* Cu2FeVO4 (space group C2/m): r²SCAN+U cell volume per atom 11.3 Å³/atom
* Bi2MgS4 (space group R-3m): r²SCAN+rVV10 cell volume per atom 23.8 Å³/atom
* TcBe2 (space group Fd-3m): r²SCAN with the coupling to phonons γ (r2SCAN) 4.41 mJ/(mol K²)
* TiWMoNi (space group F-43m): EAM (force field) isotropic aggregate V_P 5.255 km/s, transverse elastic wave velocity in the polycrystal 2.672 km/s, Debye temperature (elastic) 359.2 K
* zinc-blende boron nitride, external pressure of 12 GPa: PBEsol (remark: without LO-TO splitting) top zone-centre optical mode 1087 cm^-1; vs experiment: BN (F-43m) at ambient pressure: highest zone-centre phonon 1054 cm⁻¹
* BaIn4P4 (space group P-3m1): r2SCAN volumetric mass density 4.89 g/cm3, ΔE vs. competing phases 33 meV atom⁻¹, cohesive energy (E_coh) 3.36 eV/atom
* SrPb2F6 (space group P-3m1): r2SCAN cell volume per atom 16.9 Å³/atom
* Tl3PbNbO5 (space group Cm): r²SCAN+rVV10 volumetric mass density 9.47 g/cm3, ΔE vs. competing phases -5 meV atom⁻¹, cohesive energy (E_coh) 4.77 eV/atom
* LaYNb2O8 (space group P2), +1.5% biaxial strain parallel to (100), zero out-of-plane strain: HSE06@PBE calculated bandgap energy 5.37 eV
* Lu5Ni2Sb (space group I4/mcm): r²SCAN+rVV10 E_form -0.57 eV/atom
* La3Ga (space group Pm-3m): r2SCAN cell volume per atom 30.0 Å³/atom
* LuRu2Sn (space group Fm-3m): PBEsol cell volume per atom 16.9 Å³/atom
* MgNiF4 (space group Cmmm): PET-OMat thermal pressure coefficient at 300 K from a machine-learning potential 3.22 MPa/K
* SbAlP2 (space group P3m1): rSCAN E_form -0.15 eV/atom
* WIr2Ag (space group P4/mmm): PBEsol elastic constant C13 188.0 GPa, elastic constant C33 337.4 GPa, elastic constant C44 119.1 GPa, ħω_p (directional average) 7.149 eV, ab-plane unscreened plasma frequency 7.699 eV, Drude plasma frequency for light polarized along c 5.895 eV
* ZnBr2 (zinc dibromide) (space group P3121): r2SCAN E_form -1.01 eV/atom; vs experiment: ZnBr2 (I41/acd): formation enthalpy -328.7 kJ/mol (298 K)